Simulation summary

At the r2SCAN level, a (101)-oriented YZnAsO surface in P4/nmm, tetragonal (Y-terminated, with ZnO beneath, from the bulk band edges) shows a surface electron affinity (EA) of 1.54 eV.
At the r2SCAN level, ScInS3 in R3c, rhombohedral (in the ScBiS3 lattice) shows an ε_s of 28.7.
At the LDA level, L12 Pt3Ga in Pm-3m shows a density of electronic states g(E) within roughly 0.2 eV on either side of the Fermi level of 0.637 states/eV per atom and a Fermi-surface average of v_F of 3.529 10⁵ m/s.
At the r2SCAN with HSE06 band edges level, S vacancy in KNaS in Pnma (remark: further charges may be stable) shows a no-phonon line energy for electron trapping by the defect in charge state +2 of 2.24 eV, a lattice relaxation energy for electron capture by the +2 charge state of 0.69 eV, a mean phonon energy ħω for electron capture at q = +2 of 23 meV, a lower limit of the Huang-Rhys parameter for electron capture at q = +2 of 30.4, a classical nonradiative multiphonon (NMP) barrier for electron capture in charge state +2 of 0.87 eV and a vertical emission energy for radiative electron capture by the +2 state of 1.55 eV.
At the r2SCAN level, KNa2CuO2 in I4mm, tetragonal shows an ordinary refractive index of 1.769 and a refractive index n_c (E ∥ c) of 1.787.
At the r2SCAN level, TiN/Ge(110) shows an interface energy per unit area of 1.84 J/m^2.
According to r2SCAN+rVV10, TlHg2Br5 in Cmcm, orthorhombic has a V_zz(Tl) of -11.2 ×10²¹ V/m² and a η_Q(Tl) of 0.63.
At the HSE06 level, SrAu5 in F-43m, cubic shows a volume per atom of 20.6 Å³/atom. Experimentally, SrAu5 (P6/mmm) has a volume of 21.10 Å³/atom (diffraction).
According to HSE06 + spin-orbit coupling, conduction electrons in Sc6MoO12 in R-3, rhombohedral (remark: The electrons are so heavy that they may hop rather than move in bands, which the calculation assumes) has a S (900 K, doping 1e+18 cm⁻³) of -827 uV/K, a S (900 K, doping 1e+19 cm⁻³) of -628 uV/K, a S (900 K, doping 1e+20 cm⁻³) of -430 uV/K and a S (900 K, doping 1e+21 cm⁻³) of -232 uV/K.
According to r2SCAN+rVV10, CaY2S4 in I-4m2 has a formation energy from the elements of -2.36 eV/atom.
At the r2SCAN level, BaSr2Mg2Ga2 in R-3m, rhombohedral shows a hyperbolic window width of 0.00 eV and an average interband contribution to Im(ε) in the 800–2500 nm range of 23.
According to r2SCAN+rVV10, ZrPoO in P4/nmm, tetragonal has an electron mass m* in the basal (ab) plane of 1.0 m_e and an effective electron mass in the c direction of 3.5 m_e.
According to r2SCAN, Hf2Co2Ni5 in C2/m, monoclinic has a V_zz(Hf) of 8.50 ×10²¹ V/m², a η_Q(Hf) of 0.23, a Hf quadrupolar coupling constant C_Q (absolute value) of 693 MHz, a highest pure quadrupole resonance frequency of hafnium of 148 MHz, a V_zz(Co) of -1.77 ×10²¹ V/m² and a η_Q(Co) of 0.85.
According to r2SCAN, CaAl2Se4 in R-3m, rhombohedral has a weight loss as selenium in the first decomposition step of 57.8 %.
At the r2SCAN+rVV10 level, Y3Bi2Se in Immm shows an interband imaginary permittivity ε″ at 3 eV of 11 and an interband imaginary permittivity ε″ at 5 eV of 9.0.
According to r2SCAN+rVV10 with HSE06 band edges, the 3C-Ag(110)/orthorhombic AlGaN2(100) [wurtzite (11-20)] interface, lattice match 3 (remark: this method failed a lab check: a barrier's change between two metals on one substrate) has an n-type barrier height of 1.98 eV and a p-type barrier height of 2.41 eV.
According to r2SCAN, the (001) surface of LaAsO4 in I41/a has an E_ad (intact H2, r2SCAN) of -0.12 eV.
At the HSE06 level, N on O's site in LiNbO3-type ZnSnO3 in R3c shows a (+/0) CTL above the VBM of 0.79 eV, a donor ionization energy (+/0) of 2.35 eV, an acceptor ionization energy (0/-) of 2.16 eV and a (0/-) CTL below the CBM of 0.99 eV.
At the HSE06 level, Cs2LaMg3F12 in R-3m shows a calculated spin-resolved band gap (one channel) of 9.53 eV.
According to PET-OMat-S (machine-learned potential), NaC in P-6m2 has a relative energy vs. the I41/acd polymorph of 2138 meV per atom.
According to r2SCAN, SrPd in Cmcm, orthorhombic has a volume per atom of 27.1 Å³/atom.
At the rVV10 level, C14H4S12 in P-1 (-3% biaxial strain in the (001) plane) shows a calculated E_gap of 0.92 eV.
According to r2SCAN, Ca2MgZn3Al4 in P-4m2, tetragonal has an unscreened Drude ħω_p of 5.50 eV, a smallest principal Drude plasma energy ħω_p of 3.61 eV, a lowest plasmon excitation energy of 12.77 eV, a plasmonic FOM (−Re ε/Im ε) at 633 nm of 0.14, a solar absorptance of an opaque sample of 37 % and a daylight transmission at 10 nm thickness of 20 %.
At the r2SCAN level, Ca3(BO3)2 in Pnnm, orthorhombic shows a m_e* (DOS) of 0.58 m_e, an effective conduction band density of states (300 K) of 1.1e+19 cm⁻³, an energy of the next conduction band above the lowest one of 0.48 eV, an effective mass of holes of 5.0 m_e, a m_h* (DOS) of 10 m_e and an effective density of states in the valence band at room temperature of 8.3e+20 cm⁻³.
According to WC, Mo2Co3NiSi6 in Pm, monoclinic has a density of electronic states g(E) within roughly 0.4 eV on either side of the Fermi level of 0.451 states/eV per atom.
At the r2SCAN level, YbCu4Ag in F-43m, cubic shows a reflectivity (450 nm) of 56 %, a reflectivity (550 nm) of 58 %, a reflectivity (633 nm) of 59 % and a reflectivity (650 nm) of 61 %.
At the r2SCAN shifted to the HSE06 gap level, Rb2PdRh2S4 in Fmmm, orthorhombic shows a refractive index in the long-wavelength limit of 2.82, a high-frequency relative permittivity of 7.93, an optical constant n at 589 nm of 2.85, a long-wavelength Δn of 0.787, an optical anisotropy Δn (589 nm) of 0.461 and a direct absorption edge (α = 1 μm⁻¹) of 1.27 eV.
According to GW (G₀W₀@r2SCAN), epsilon-GaSe has a calculated E_gap of 2.18 eV. Experiment gives it a band gap of 2.0 eV (300 K).
At the r2SCAN + spin-orbit coupling level, Cu2C3S3 in P-1, triclinic (remark: The undoped crystal's own electrons and holes change the coefficient by 10 μV/K or more up to 10²¹ per cm³ at 300 K, up to 10²¹ at 600 K and up to 10²¹ at 900 K, and the second set's often at heavier doping and lower temperature too. Those values, of which some even have their sign reversed, hang on the overlap, and on giving electrons and holes the same relaxation time. r2SCAN can close a real gap. HSE06 gives these bands no gap) shows a ratio of electrical conductivity to relaxation time along the highest-conductivity axis at room temperature without doping of 110 ×10¹⁸ per Ω m s, a ratio of electrical conductivity to relaxation time along the highest-conductivity axis at 600 K without doping of 110 ×10¹⁸ per Ω m s, a ratio of electrical conductivity to relaxation time along the highest-conductivity axis at 900 K without doping of 120 ×10¹⁸ per Ω m s, an undoped σ/τ along the second-best conducting axis at room temperature of 49 ×10¹⁸ per Ω m s, an undoped σ/τ along the second-best conducting axis at 600 K of 52 ×10¹⁸ per Ω m s and an undoped σ/τ along the second-best conducting axis at 900 K of 59 ×10¹⁸ per Ω m s.
At the HSEsol level, Fr2ScInCl6 in Fm-3m, cubic shows a volume per atom of 32.8 Å³/atom.
At the r2SCAN level, ordered Hf0.5Zr0.5Sn2 in Amm2, orthorhombic shows a formation energy from the elements of -0.31 eV/atom.
According to r2SCAN, AgIn5Ga2 in Cmcm, orthorhombic has a ρλ along the worst axis of 14.0 ×10⁻¹⁶ Ω m².